{"compound": "Ba3La", "space_group": "No. 225", "method": "PET-OMat-S (machine-learned potential)", "lowest zone-center optical phonon frequency (negative if imaginary) [cm^-1]": 53.17}
{"compound": "Ti4B3C", "space_group": "No. 221", "system": "cell parameters taken from Hf4B3C", "method": "PBEsol", "calculated band gap Eg [eV]": 0.0}
{"compound": "V4GaC2", "space_group": "No. 63", "method": "r2SCAN", "C11 [GPa]": 369, "C12 [GPa]": 157, "C13 [GPa]": 148, "C22 [GPa]": 301, "C23 [GPa]": 168, "C33 [GPa]": 346}
{"compound": "thoreaulite (Ta2SnO6)", "system": "+1% strain applied along the [010] axis", "method": "HSE06", "maximum first-shell bond length around tantalum [Å]": 2.144, "average Poisson strain [%]": -0.339}
{"compound": "ordered W0.875Mo0.125", "space_group": "No. 229", "method": "r2SCAN", "shear modulus [GPa]": 154, "modulus of elasticity in tension [GPa]": 397}
{"compound": "BaCr2Se4", "space_group": "Pmmn", "method": "r2SCAN+rVV10", "C11 [GPa]": 96.8, "C12 [GPa]": 27.7, "C13 [GPa]": 34.7, "C22 [GPa]": 95.8, "C23 [GPa]": 29.4, "C33 [GPa]": 99.5}
{"compound": "amorphous Ti0.7Sc0.3O1.85 on GaN", "method": "r2SCAN with hybrid band edges", "remark": "a learned potential made the glass; this method failed a lab check: barrier for electrons", "conduction band discontinuity (Ti0.7Sc0.3O1.85 minus GaN) [eV]": 0.819}
{"compound": "RbC2N2Br", "space_group": "No. 12", "system": "(001) biaxial strain, ε = -1.5%", "method": "G0W0+BSE", "binding energy Eb of the lowest-energy direct exciton [eV]": 3.051, "EX (lowest bright state) [eV]": 6.261, "refractive index n at 589 nm with electron-hole interaction": 1.566}
{"compound": "Sc12Ni6P", "space_group": "No. 204", "method": "r2SCAN", "interstitial electron count per f.u.": 1.00}
{"compound": "ordered ZnSiAs0.5P1.5", "space_group": "No. 5", "method": "AMSET without the carriers' screening of phonons (r2SCAN's bands fitted to HSE06's, with spin-orbit coupling)", "AMSET carrier mobility at a p-type doping level of 10¹⁹ cm⁻³ and T = 600 K [cm²/Vs]": 57}
{"compound": "TlV5S8", "space_group": "Cm", "method": "r2SCAN", "net spin magnetisation including spin-orbit coupling [μB per formula unit]": 2.00}
{"compound": "LiNb3Rh4Bi4", "space_group": "No. 121", "method": "r2SCAN", "mn* parallel to the (001) plane [m₀]": 0.72, "effective electron mass in the c direction [m₀]": 0.33}
{"compound": "Y2Ag2In", "space_group": "No. 127", "method": "r2SCAN", "unscreened free-carrier plasma energy ħω_p [eV]": 4.06, "lowest principal unscreened plasma frequency [eV]": 3.38, "lowest-energy plasmon [eV]": 6.18, "plasmonic figure of merit −ε′/ε″ at 633 nm": 0.25, "solar-weighted absorptance of an optically thick sample [%]": 41, "daylight transmission at 10 nm thickness [%]": 33}
{"compound": "ScHfPd6", "space_group": "No. 123", "method": "r2SCAN", "ΔHf [eV/atom]": -0.9}
{"compound": "Mn3Pd12Cu", "space_group": "P4/mmm", "method": "r2SCAN", "ΔHf [eV/atom]": -0.3}
{"compound": "Cu8Ga3", "space_group": "No. 12", "method": "r2SCAN", "unscreened free-carrier plasma energy ħω_p [eV]": 8.25, "lowest principal unscreened plasma frequency [eV]": 7.71, "lowest-energy plasmon [eV]": 15.52, "plasmonic figure of merit −ε′/ε″ at 633 nm": 1.2, "solar-weighted absorptance of an optically thick sample [%]": 21, "daylight transmission at 10 nm thickness [%]": 34}
{"compound": "C22H20N4O6", "space_group": "No. 2", "method": "r2SCAN+rVV10", "electron density-of-states effective mass [m₀]": 2.8, "effective density of states for electrons at T = 300 K [cm^-3]": 1.2e+20, "splitting between the lowest and second-lowest conduction bands [eV]": 1.14, "mh* [m₀]": 39, "hole DOS effective mass [m₀]": 16, "300 K effective density of valence-band states NV [cm^-3]": 1.6e+21}
{"compound": "ordered LiTa0.25Nb0.75O3", "space_group": "No. 146", "system": "point defect Ta_Nb, Wyckoff site 3a, x = 0, y = 0, z = 0.11", "method": "HSE06", "transition level ε(+2/+4) measured from the VBM [eV]": 0.94, "transition level ε(+2/+4) measured down from the CBM [eV]": 4.18, "transition level ε(0/+2) measured from the VBM [eV]": 0.99, "transition level ε(0/+2) measured down from the CBM [eV]": 4.13}
{"compound": "PrLuO3", "space_group": "Pnma", "method": "r2SCAN", "Pugh's ratio B/G": 2.08, "compressional wave velocity [km/s]": 5.56, "sound velocity vT (shear mode) [km/s]": 3.01, "average sound velocity [km/s]": 3.36, "characteristic Debye temperature Θ [K]": 411, "minimal lattice thermal conductivity (k_min) [W/mK]": 1.1}
{"compound": "BiScO4", "space_group": "Cmmm", "method": "HSE06", "calculated band gap Eg [eV]": 1.8}
{"compound": "(110) Fr2NaAlCl6 surface", "space_group": "No. 225", "system": "14.6 Å thick film", "method": "r2SCAN+rVV10", "surface ionisation energy [eV]": 6.8}
{"compound": "W3TiN4", "space_group": "No. 6", "method": "r2SCAN", "calculated band gap Eg [eV]": 0.0}
{"compound": "SrNi2Si", "space_group": "No. 59", "method": "r2SCAN", "n(Ni 3d) per atom summed over filled states": 9.0, "occupied Ni 3d band centre relative to EF [eV]": -2.09, "n(Si 3p) per atom summed over filled states": 3.5, "occupied Si 3p band centre relative to EF [eV]": -3.57}
{"compound": "InSb", "space_group": "P42/mnm", "method": "r2SCAN", "atomic volume [Å³/atom]": 37, "observed": "InSb (F-43m): volume = 33.98 Å³/atom (diffraction)"}
{"compound": "AgSeO4", "space_group": "No. 2", "method": "r2SCAN", "C11 [GPa]": 49.8, "C12 [GPa]": 14.9, "C13 [GPa]": 32.2, "C22 [GPa]": 45.6, "C23 [GPa]": 30.4, "C33 [GPa]": 47.9}
{"compound": "Ba3CrN3", "space_group": "No. 176", "method": "r2SCAN with spin–orbit coupling", "remark": "The undoped crystal's own electrons and holes change the coefficient by 10 μV/K or more up to 10²⁰ per cm³ at 300 K, up to 10²¹ at 600 K and up to 10²¹ at 900 K, and the second set's often at heavier doping and lower temperature too. Those values, of which some even have their sign reversed, hang on the overlap, and on giving electrons and holes the same relaxation time. r2SCAN can close a real gap. HSE06 gives these bands no gap", "intrinsic Seebeck coefficient at 300 K [μV/K]": -14, "intrinsic Seebeck coefficient at 600 K [μV/K]": -21, "intrinsic Seebeck coefficient at 900 K [μV/K]": -29}
{"compound": "scottyite (BaCu2Si2O7)", "system": "(011) surface, top layer O, then O and Si", "method": "r2SCAN", "sphere-integrated magnetisation of the outermost copper atoms [μ_B]": 0.60}
{"compound": "MgCd2Zn2S5", "space_group": "Cm", "system": "(010) surface, 7.9 Å film", "method": "HISS+SOC", "calculated band gap Eg [eV]": 3.8}
{"compound": "Gd2YMg3AuGa2", "space_group": "No. 38", "method": "r2SCAN", "bulk resistivity times mean free path along the axis where the product is largest [×10⁻¹⁶ Ω m²]": 93.7}
{"compound": "tetragonal NaBH4", "space_group": "No. 137", "method": "r2SCAN", "electron band mass [m₀]": 0.56}
{"compound": "BiCuO3", "space_group": "No. 14", "method": "r2SCAN", "shear modulus [GPa]": 32.6, "modulus of elasticity in tension [GPa]": 79.5, "Poisson's ratio ν": 0.22, "volumetric mass density [g/cm3]": 7.82, "hydrostatic bulk modulus [GPa]": 45.7, "universal anisotropy index A^U": 0.75}
{"compound": "Sb3GaAlN5", "space_group": "R3m", "method": "HSE06", "calculated band gap Eg [eV]": 0.0}